Task: estimate the r2SCAN+rVV10 result for IrReAs2Te2 [P-1].
Answer: volume per atom 20.2 Å³ per atom

When Li3Sb (Fm-3m) is measured, the smallest direct gap is 3.1 eV (film, optical).
Q: What does GLLB-SC give for Li3Sb [Fm-3m] (-1.6% uniaxial strain along [110])?
A: The computed minimum direct band gap is 3.458 eV.

Q: What does HSE give for Ca2LaAlO5 [P4mm, No. 99]?
A: The computed smallest valence-to-conduction band separation at the same k-point is 4.65 eV.

Q: What does r2SCAN+D4 give for NH3S2O2 [Cm, No. 8]?
A: The volume per atom is 11.7 Å³ per atom.

Q: What does GGA-PBEsol give for CsO [Immm, No. 71] (biaxial ε_∥ = +2.4%, (001) plane)?
A: The lowest Γ-point phonon frequency excluding acoustic modes (imaginary reported as negative) is 63.92 cm⁻¹.

Task: estimate the LDA result for Cs2PdBr5 [I4/mmm, No. 139] (compare: elements).
Answer: LDA equilibrium volume 33.48 Å³ per atom and E_form calculated within the LDA -1.137 eV per atom

Q: What does r2SCAN+rVV10 give for ErBi2O4I [P4/mmm, No. 123]?
A: The ΔH_f is -2.16 eV per atom.

Measurements on TaC (Fm-3m) find an electron–phonon coupling constant of 0.62.
Task: estimate the GGA-PBEsol result for rock-salt TaC [Fm-3m] (remark: doubtful).
Answer: EPC constant λ 0.760

Task: estimate the r2SCAN+rVV10 result for Na2SnP2 [Pnma, No. 62].
Answer: net magnetic moment μ 0.00 μB per atom

Task: estimate the r²SCAN result for LuCuTeSe [P3m1, No. 156].
Answer: volume per atom 25.0 Å³ per atom

Q: What does PBE0 give for NaPbLuF6 [P-62c, No. 190]?
A: The computed energy gap including spin-orbit interaction is 6.02 eV and the formation energy with respect to competing phases is 23 meV/atom.

Q: What does GGA-PBE give for B1 LiCl (biaxial ε_∥ = +2.4%, (001) plane)?
A: The strain energy per atom is 2.481 meV/atom and the mean in-plane stress σ_∥ (positive = tensile) is 1.180 GPa.

Measurements on unstrained ZnO (zincite, P63mc) find a density of 5.606 g/cm³.
Q: What does GGA-PBEsol give for zinc blende ZnO (biaxial ε_∥ = -2%, (001) plane)?
A: The crystallographic density D_x is 5.796 g/cm³, the mean nearest-neighbour distance is 1.965 Å, the distance from oxygen to the closest atom in its first coordination shell is 1.965 Å, the maximum distance from O to its first-shell neighbors is 1.965 Å and the lattice strain perpendicular to the (001) planes is 3.037 %.

Q: What does optB86b-vdW give for InSBr [Pmmn, No. 59]?
A: The ΔH_f is -0.70 eV per atom.

Q: What does r²SCAN give for Sr2GdInTe4 [I4/mmm, No. 139]?
A: The volume per atom is 35.9 Å³ per atom.

Task: estimate the r²SCAN result for AuSn3Sb6 [R-3m, No. 166].
Answer: flat-surface solar absorptance 13 %, quasi-static Q_LSPR (−ε_1/ε_2) at 633 nm 2.03, R at 633 nm 87 %, luminous transmittance in daylight (10 nm film) 15 %, ΔR between polarizations at 633 nm 2 points and ⟨ε_2^inter⟩ (λ = 800–2500 nm) 95.5

In experiments on Nb (Im-3m) at ambient pressure, the plasma energy is 7.21 eV (from infrared Drude fit, optical) and the product of resistivity and mean free path is 3.7 10⁻¹⁶ Ω m² (the empirical constant of Goodman and Kuhn).
Task: estimate the r²SCAN result for Nb [Im-3m] (at 5 GPa).
Answer: electronic density of states near the Fermi level (within about 0.2 eV) 1.398 states/eV per atom, mean magnitude of the group velocity on the Fermi surface 6.050 10⁵ m/s, Drude plasma energy ħω_p averaged over directions 9.542 eV and bulk resistivity × MFP, directional mean 3.879 10⁻¹⁶ Ω m²

Task: estimate the LDA result for GaScN2 [R-3m].
Answer: computed minimum direct band gap 2.788 eV

When Ir (Fm-3m) is measured, the product of resistivity and mean free path is 3.8 10⁻¹⁶ Ω m² (film, 295 K, by Fuchs' model, Fuchs-Sondheimer fit of resistivity against thickness).
Q: What does GGA-PBE give for fcc Ir [Fm-3m] (+2.25% shear strain between [001] and [110])?
A: The electronic density of states near the Fermi level (within about 0.2 eV) is 0.962 states/eV per atom, the mean magnitude of the group velocity on the Fermi surface is 7.532 10⁵ m/s, the Drude plasma energy ħω_p averaged over directions is 10.40 eV, the bulk resistivity × MFP, directional mean is 3.728 10⁻¹⁶ Ω m², the strain energy per atom is 5.968 meV/atom and the shear stress is 5.891 GPa.

Task: estimate the PET-MAD-S 1.6+D3(BJ) (machine-learned potential) result for Ca2MgCdF8 [Pmm2].
Answer: volume per atom 12.3 Å³ per atom

As measured, unstrained Mg2Si (Fm-3m) has a highest zone-centre phonon of 267 cm⁻¹ (at 300 K).
Task: estimate the PBEsol+D3(BJ) result for Mg2Si [Fm-3m] (-0.75% biaxial strain in the (001) plane) (remark: without LO-TO splitting).
Answer: top zone-centre optical mode 312 cm⁻¹

Task: estimate the r2SCAN+U result for CuNiO(SO4) [C2/m, No. 12].
Answer: volume per atom 12.0 Å³ per atom

Q: What does r2SCAN+rVV10 give for CsTlTeO3 [P21/c]?
A: The crystallographic density D_x is 6.14 g/cm³, the formation energy with respect to competing phases is 28 meV/atom and the cohesive energy of the solid is 3.68 eV per atom.

Task: estimate the r²SCAN result for CaIr2Ge2 [I4/mmm, No. 139].
Answer: electrical resistivity at 300 K 15.5 micro-ohm cm

Task: estimate the r²SCAN result for CdCSe3 [R-3c, No. 167].
Answer: ΔH_f 0.15 eV per atom

Q: What does GGA-PBEsol give for NaAgClBr [R3m, No. 160] (biaxial ε_∥ = -0.75%, (0001) plane)?
A: The static ε_r is 8.9.

Task: estimate the VASP (PBEsol with hybrid band edges) result for 4H-SiC, doped with 10^20.4 cm⁻³ Al, grown at 2200 °C with anion share 1.
Answer: log10 p (cm^-3) 18.08, log₁₀ of the concentration of compensating charges in cm⁻³ 18.35 and solute supersaturation Δμ 0.0354 eV

Q: What does r²SCAN give for LiPdAs [P63/mmc]?
A: The crystallographic density D_x is 6.88 g/cm³, the formation energy with respect to competing phases is 12 meV/atom, the cohesive energy of the solid is 3.41 eV per atom and the density of states at the Fermi energy is 0.37 per eV per atom.

Q: What does DD-RSH-CAM with spin-orbit coupling give for Ba2ZnF6 [Fm-3m]?
A: The computed VBM–CBM gap is 11.19 eV.

Q: What does phonons alone in r2SCAN, at 300 K give for La2CF [R-3m]?
A: The electron mean free path λ (300 K) is 5.5 nm.

Task: estimate the r²SCAN result for Cs4HfZrI8Br4 [C2/m, No. 12] (remark: doubtful).
Answer: m_e* 1.25 m0

Task: estimate the r²SCAN result for RbLuSe2 [R-3m, No. 166].
Answer: pressure dependence of the mean index of refraction d⟨n⟩/dP 14.19 10⁻³ per GPa, stress-optical constant C_max 10.28 per TPa and max. AOFM for longitudinal acoustic waves 9.61 10⁻¹⁵ s³/kg